| crystal | space group | system | method | result | measured |
|---|---|---|---|---|---|
| LiEuPS4 | I41/acd | - | r2SCAN | average volume per atom 23.3 A^3/atom | volume 23.47 Å³/atom (diffraction) |
| Mg₂CdZnTe₄ | Pmm2 | - | PBEsol | low-frequency dielectric constant 9.7 | - |
| zircon-type LuVO₄ | - | +1% [110] uniaxial strain | r2SCAN | average volume per atom 12.9 A^3/atom | unstrained LuVO4 (I41/amd): volume 12.80 Å³/atom (298 K, diffraction) |
| TiNiCu | I4mm | - | r2SCAN | average volume per atom 12.6 A^3/atom | - |